Crystal; Space group; System; Functional; Remark; Result; experimental value
Ca2Mg4Zn3; #12; -; r2SCAN; -; bulk modulus B0 38 GPa; -
U4Tc7Si6; Im-3m; -; r2SCAN; -; "L* (CIELAB colour) 81; colour parameter a* -1; b* value 3; CIE 1976 a,b chroma 3"; -
Ca2AuGa5; Cmcm; -; r2SCAN; -; "shortest Au–Ga distance 2.52 Å; nearest-neighbour spacing d(Ga–Ga) 2.56 Å; shortest Ca–Ga distance 3.06 Å; shortest Ca–Au distance 3.19 Å"; -
Ru3Te5; #166; -; r2SCAN+rVV10; -; ΔHf -0.03 eV/atom; -
La8Sb3PTe4; #166; -; r2SCAN+rVV10; -; maximum ρλ over the transport axes 30.4 ×10⁻¹⁶ Ω m²; -
CsIn2PuCl6; P1; -; r2SCAN+rVV10; -; "energy above hull (E_hull) 76 meV atom⁻¹; atomization energy per atom 3.60 eV/atom; density 4.21 g/cm³; formation energy with SOC -1.820 eV/atom"; -
Rh4CuGa5; P4/mmm; -; r2SCAN; -; "volume-specific absorption cross-section σ_abs/V of a small sphere in H₂O (400–700 nm) 18 μm²/μm³; volume-specific absorption cross-section σ_abs/V of a small sphere in H₂O (700–1350 nm) 4.9 μm²/μm³"; -
NaICl2; #15; -; PBEsol; -; "mean high-frequency relative permittivity 3.610; polarization-averaged long-wavelength refractive index 1.900"; -
NbAs; #109; +2.4% equibiaxial strain in (100); SOGGA11; -; cell volume per atom 18.2 Å3/atom; unstrained NbAs (I41md): volume = 17.39 Å³/atom (diffraction)
antiperovskite Mn4N; -; -; r2SCAN; -; "scattering efficiency of the most intense Raman band 0 ×10⁻⁹ per cm per sr; total Raman scattering efficiency 0 ×10⁻⁹ per cm per sr"; -
La2MgIr4Si3; P-4m2; -; r2SCAN; -; "unscreened free-electron (Drude) plasma energy 3.76 eV; minimum unscreened ħω_p over polarizations 3.35 eV; first (lowest) plasmon energy 16.21 eV; solar-weighted absorptance of an optically thick sample 48 %; light transmittance τv of a 10 nm layer 26 %; energy width ΔE of the hyperbolic window 0.00 eV"; -
BiICl4; C2/c; -; r2SCAN+SOC; -; band gap Eg including spin-orbit coupling (r2SCAN) 1.88 eV; -
Zr4SnC2; #63; -; r2SCAN; -; cell volume per atom 17.4 Å3/atom; -
Cu3PTe4; Pmn21; -; r2SCAN+rVV10; -; ΔHf -0.01 eV/atom; -
Mo3Mn3B4; #38; -; r2SCAN; -; "density 8.02 g/cm³; energy relative to competing phases 25 meV atom⁻¹; atomization energy per atom 5.58 eV/atom; density of states at the Fermi level 0.31 per eV per atom"; -
SnSi2O6; #5; -; SevenNet-l3i5 (machine-learned potential); -; cell volume per atom 14.8 Å3/atom; -
CsCuC2; P42/mmc; -; HSE06; -; "electronic contribution to the dielectric constant 3.06; refractive index (RI) 1.75; double refraction 0.215; optical reflectivity at photon energies below Eg 0.074; electronic polarisability 10.9 Å³ per formula unit"; -
ordered Cd0.125Hg0.5Zn0.375Te; #8; gold dopant on a mercury site (site 1 of 4), 1 in every 12 substituted; HSE06; -; "calculated largest Eg near the Fermi energy 0.504 eV; calculated energy of the lowest unoccupied state relative to the highest occupied state 0.000 eV"; -
FeCO3; C2/c; -; r2SCAN+U; -; 46 component of the elastic stiffness tensor in Voigt notation 45.1 GPa; -
PbNb6S16; Amm2; -; PBEsol; -; ΔHf -0.68 eV/atom; -
ordered CsNa0.5Li0.5Te; #115; -; r2SCAN+rVV10; -; ΔHf -1.24 eV/atom; -
Ta2SnO6; #12; (110) facet, 7.1 Å thick; HISS+SOC; doubtful: the cells may differ in a second way, such as a distortion that only some of them made, so their differences needn't come from the stated change; calculated direct gap Eg,dir 4.243 eV; -
Tl5Sn3; #123; -; PBEsol; -; calculated band gap 0.00 eV; -
MnP4; #9; arsenic dopant on a phosphorus site, Wyck. 4a, frac. coords. 0.2 0.25 0.44; r2SCAN with HSE06 band edges; -; "zero-phonon line for hole capture in charge state -1 1.32 eV; reorganisation energy λ for hole capture by a centre of charge -1 0.38 eV; avg. phonon energy (h⁺ capture at q = -1) 38 meV; HR factor S, lower limit (h⁺ capture, charge state -1) 10.0; peak photon energy emitted if hole capture by the -1 charge state is radiative 0.95 eV"; -